Computed values

r2SCAN+D4 predicts that orthorhombic stannous sulfide (Pnma, No. 62) has a computed direct gap E_g^dir of 1.49 eV. When it is measured, the smallest direct gap is 1.23 eV (20 K, photoreflectance).

DFT-r2SCAN gives Cu2Ni15La2 (R-3m, No. 166) a mean atoms-in-molecules (AIM) basin volume for La of 18.9 Å3, a mean atoms-in-molecules (AIM) basin volume for Ni of 12.2 Å3 and a mean atoms-in-molecules (AIM) basin volume for Cu of 11.4 Å3.

MACE-MPA-0 (machine-learned potential) gives Nb3Sb2 (R-3m, No. 166) an elastic tensor component C11 of 172.2 GPa, an elastic tensor component C12 of 117.5 GPa, an elastic tensor component C13 of 96.77 GPa, an elastic tensor component C33 of 181.9 GPa and an elastic tensor component C44 of 9.53 GPa.

r2SCAN with HSE06 band edges gives the point defect Mn_Mg in CdMgO2 (R-3m, No. 166) a full width at half maximum of the emission band at 300 K for hole capture at charge +1 of 0.63 eV.

DFT-r2SCAN predicts that cupric metaphosphate (C2/c, No. 15) has an n-type DOS effective mass of 23 mₑ, a conduction-band effective DOS at 300 K of 2.8e+21 per cm³, an energy offset of the next same-spin conduction band of 0.08 eV, a valence-band hole effective mass of 40 mₑ, a hole density-of-states effective mass of 16 mₑ and a N_v at 300 K of 1.7e+21 per cm³.

DFT-r2SCAN gives Tl3RbCs2I6 (C2/m, No. 12) (ε_biax = -2.4% in the (001) plane) a computed electronic band gap of 3.5 eV.

DFT-r2SCAN predicts that Co5Mn6Cr (Cmmm, No. 65) has a plasma frequency of 2.73 eV, a root-mean-square Fermi velocity of 2.29 ×10⁵ m/s, a ρ_0 × λ of 17.8 ×10⁻¹⁶ Ω m², a minimum plasma frequency of 2.62 eV, a largest principal value of ω_p of 2.88 eV and a ρλ along the most favorable axis of 16.6 ×10⁻¹⁶ Ω m².

DFT-HSE06 predicts that Ag4AlTa (F-43m, No. 216) has a computed electronic band gap of 0.0 eV.

DFT-r2SCAN predicts that Cu2NaRbF6 (P4/mmm, No. 123) has a heat of formation of -2.3 eV per atom.

DFT-r2SCAN gives Fe substituting for Si (site 2 of 2) in SiO2 (Ibam) (1 in 12) (remark: doubtful) a computed width of the largest electronic gap close to E_F of 2.296 eV. Measurements on undoped SiO2 (amorphous, fused silica) find a band gap of 9.0 eV (298 K).

DFT-r2SCAN predicts that Pa2BiAcO8 (Pmmm, No. 47) has a computed direct gap E_g^dir of 2.37 eV and a computed band gap with SOC of 2.06 eV.

DFT-PBEsol gives Ti3HfN4 (Pmmm, No. 47) an electron-phonon mass enhancement parameter λ of 0.686 and an electron mean free path (EMFP) at 300 K of 4.071 nm.

r2SCAN+SOC gives Si substituting for Sb (site 3 of 7) in In2Ga5Sb7 (Cm) (1 in 21) (remark: doubtful: it includes the strain energy of another functional's geometry) a substitution energy E_sub of 0.8 eV.

r2SCAN+U gives Mn2O3F (Amm2, No. 38) an average Mn vibrational frequency ω_av of 308 1/cm, an average O vibrational frequency ω_av of 463 1/cm and an average F vibrational frequency ω_av of 317 1/cm.

r2SCANh, of the electrons alone, at long wavelengths gives TaTiCaNaO6 (Pc, No. 7) a birefringence of 0.037 and a refractive index n of 2.191.

HSE06 + SOC gives CB electrons in Sr6SbP3 (P21/m, No. 11) a S (600 K, doping 1e+18 cm⁻³) of -436 μV/K, a S (600 K, doping 1e+19 cm⁻³) of -251 μV/K, a S (600 K, doping 1e+20 cm⁻³) of -142 μV/K and a S (600 K, doping 1e+21 cm⁻³) of -82 μV/K.

r2SCAN+rVV10 gives the (-115) surface of Na12Mg2W3O17 (P-1) a surface ionization potential (IP) of 3.7 eV.

DFT-r2SCAN predicts that Zn2Cd3TeSe4 (Imm2, No. 44) has a cell volume per atom of 27 Å³/atom.

r2SCAN+rVV10 with HSE06 band edges predicts that hexagonal Co (0001) on a hexagonal GaN (0001)A substrate (remark: this method failed a lab check: a barrier's change between two metals on one substrate) has an n-type barrier height of 1.42 eV and a p-type barrier height of 1.78 eV.

r2SCAN with HSE06 band edges gives the point defect Zn_i in smithsonite (zinc(II) carbonate) (R-3c, No. 167) (at the defect's most favorable μ limit) (remark: further charges may be stable) a defect formation energy at the valence band maximum (q = +2) of -1.78 eV and a defect formation energy at the valence band maximum (q = 0) of 5.20 eV.

DFT-HSE06 predicts that Al2CuTi (P4/mmm, No. 123) (lattice fixed to that of TiPtAl2) has a computed electronic band gap of 0.0 eV.

DFT-r2SCAN gives Mg2Pd3Zn4 (C2/m) a mean atoms-in-molecules (AIM) basin volume for Mg of 5.4 Å3, a mean atoms-in-molecules (AIM) basin volume for Pd of 20.8 Å3 and a mean atoms-in-molecules (AIM) basin volume for Zn of 15.0 Å3.

SOGGA11 predicts that VO2 (Pa-3) has a cell volume per atom of 9 Å³/atom. As measured, VO2 (P21/c) has a volume of 9.84 Å³/atom (diffraction).

PBEsol+SOC gives V3Se2Te4 (P3m1, No. 156) an electronic density of states near the Fermi level (within about 0.2 eV) of 0.576 states/eV per atom, a largest on-site spin moment of 0.922 μB and a max. abs. orbital moment on a single atom of 0.016 μB.